Within r²SCAN+U+rVV10 and HSE06, Sr2FeO3Br in P4/nmm is found to have a static dielectric constant of 13.6.
Within r²SCAN and r²SCAN+rVV10, Ga4GeSb2Te in I-42m is found to have a static dielectric constant of 16.4.
Within r²SCAN, warwickite-type MgGaO4B is found to have a static dielectric constant of 9.6.
In experiments on Fe2O3 (haematite, R-3c), the static permittivity is 25. post-perovskite ferric oxide in Cmcm was studied in r²SCAN+U and HSE06, where its static dielectric constant equals 40.7.
Mg5MnSb4 in P3m1 was studied in r²SCAN+rVV10 and PBEsol+U, where its static dielectric constant equals 27.1.
In the lab, ZnTa2O6 (Pbcn) shows a static permittivity of 37.6 (ceramic, microwave frequency). zinc tantalate (ZnTa2O6) in P42/mnm was studied in r²SCAN, where its static dielectric constant equals 39.3.
Cs2SeI4 in I4/mmm was studied in PBEsol, where its static dielectric constant equals 7.3.
AcSCl in F-43m (+1% biaxial strain in the (111) plane) was studied in r²SCAN+D4, where its static dielectric constant equals 11.9.
beryllium zinc selenide (BeZn4Se5) in I-4 was studied in r²SCAN, where its static dielectric constant equals 9.2.
Within r²SCANh, Zn2IBr5 in C2 is found to have a static dielectric constant of 5.8.
AgAlGeSeS3 in P1 was studied in r²SCAN, where its static dielectric constant equals 8.4.
copper gallium aluminum selenide (CuGaAl4Se8) in P-42m was studied in r²SCAN, where its static dielectric constant equals 8.8.
In the lab, BaHo2ZnO5 (Pnma) shows a static permittivity of 17.2 (ceramic, at 9.8 GHz). Within LDA, barium holmium zinc oxide (BaHo2ZnO5) in Pnma is found to have a static dielectric constant of 18.6.
rubidium silver carbide (RbAgC2) in P4/mmm was studied in AM05, where its static dielectric constant equals 6.2.
ScSbO4 in C2/m was studied in PBEsol, where its static dielectric constant equals 11.0.
ordered MgTe0.75S0.25 in Cm was studied in PBEsol, where its static dielectric constant equals 8.1.
Within r²SCAN, Cu2BiLaO2S2 in P4mm is found to have a static dielectric constant of 37.0.
lithium titanium pyrophosphate (LiTiP2O7) in P21 was studied in r²SCAN+U and HSE06, where its static dielectric constant equals 6.8.
Within r²SCAN+D3(BJ), K4H2ClBr in P2/m (at 2 GPa) is found to have a static dielectric constant of 5.0.
Experiment gives Pb2O3 (P21/c) at ambient pressure a static permittivity of 15 (powder, 300 K, dielectric measurement). Within PBEsol, lead sesquioxide (Pb2O3) in P21/c (at 16 GPa) (remark: doubtful) is found to have a static dielectric constant of 26.8.
Within r²SCAN and r²SCAN+rVV10, BaTaNbS6 in P3 is found to have a static dielectric constant of 18.8.
scandium indium gallium nitride (ScIn2GaN4) in C2/m was studied in PBEsol (remark: doubtful), where its static dielectric constant equals 64.9.
Ti2Cu3Na6GeO12 in C2/m was studied in r²SCAN+U, with HSE06's ε∞, where its static dielectric constant equals 18.7.
In the lab, TiO2 (phase not stated) shows a static permittivity of 100 (typical value). Within r²SCAN, titanium dioxide(B) is found to have a static dielectric constant of 30.0.